DFT results

Formula	Space group	System	Method	Remark	Result	lab value
stannite Cu2ZnGeSe4	I-42m	-	r2SCAN	-	crystal density 5.54 g cm⁻³; decomposition energy ΔE_d (compound minus competing phases) 8 meV per atom; cohesive energy of the solid 3.34 eV/atom	density 5.5 g/cm³ (tetragonal stannite, observed)
WMo6Re2C9	P-62m	-	HSE06	-	B (HSE06) 416 GPa; shear modulus (HSE06) 316 GPa; E (HSE06) 757 GPa	-
Y2IrAu	P4/mmm	-	r2SCAN	-	shortest Y–Ir bond length 2.97 Å; shortest Y–Au bond length 3.10 Å	-
AgGeH2F8	P-1	-	r2SCAN+rVV10	-	E_hull 60 meV per atom; cohesive energy of the solid 3.53 eV/atom; crystal density 4.04 g cm⁻³	-
CaHgMo2O8	P-1	-	HSE06	-	theoretical E_gap 3.79 eV	-
Ni(NO3)2	Pa-3	-	r2SCAN+U	the magnetic order is undecided	largest atomic magnetic moment 1.73 μ_B; magnetization 0.23 T; ferromagnetic stabilization energy relative to the lowest competing magnetic order 1 meV per magnetic atom	-
Rh4Sb4SeS3	R3	(0001) plane strained biaxially by +1.5%	PBEsol	-	volume 18.7 A^3/atom	-
tetragonal GeP	I4mm	-	r2SCAN	-	worst-axis ρ_0λ 64.7 ×10⁻¹⁶ Ω m²	-
Y9Co8Ga7	Pm	-	r2SCAN	-	shear modulus 37 GPa; Young's modulus E 95 GPa	-
Li5AlS4	P2_1/m	-	r2SCAN	-	electron effective mass m_n* (density of states) 0.61 m_e; effective density of states for electrons at room temperature 1.2e+19 per cm³; gap to the next-higher conduction band 0.44 eV; hole effective mass m_h* 1.0 m_e; hole DOS effective mass 2.0 m_e; effective density of states for holes at room temperature 7.3e+19 per cm³	-
Rh2O3(II)-type Fe2O3	-	(001) surface, top layer half a layer of O, then O and Fe, from the bulk band edges	HSE06	-	surface ionization energy 7.65 eV	Fe2O3 (hematite (alpha, corundum type), R-3c): surface ionisation energy 6.6 eV (film, photoelectron spectroscopy)
Y2AlSi2	Immm	-	r2SCAN	-	Drude plasma frequency 4.01 eV; RMS Fermi velocity 5.20 ×10⁵ m/s; electrical resistivity times electron MFP 17.7 ×10⁻¹⁶ Ω m²; minimum plasma frequency 3.11 eV; maximum Drude plasma frequency 5.10 eV; ρ × λ (best axis) 11.8 ×10⁻¹⁶ Ω m²	-
Ti2GaC	R-3m	-	r2SCAN	-	bulk modulus B 148 GPa	-
NaBaTiBiO6	F-43m	(001) plane strained biaxially by -0.5%	GW (G0W0@PBE)	-	theoretical E_gap 2.50 eV	-
Ho2FeC4	Ibam	-	r2SCAN	-	Drude plasma frequency 0.49 eV; RMS Fermi velocity 2.03 ×10⁵ m/s; electrical resistivity times electron MFP 447 ×10⁻¹⁶ Ω m²; minimum plasma frequency 0.38 eV; maximum Drude plasma frequency 0.64 eV; ρ × λ (best axis) 279 ×10⁻¹⁶ Ω m²	-
PdCu2Au9	P4/mmm	-	r2SCAN	-	electron occupation of the 4d subshell per palladium atom 9.5; mean energy of the filled palladium 4d states measured from the Fermi level -2.12 eV; electron occupation of the 3d subshell per copper atom 9.8; mean energy of the filled copper 3d states measured from the Fermi level -2.25 eV; electron occupation of the 5d subshell per gold atom 9.8; mean energy of the filled gold 5d states measured from the Fermi level -4.43 eV	-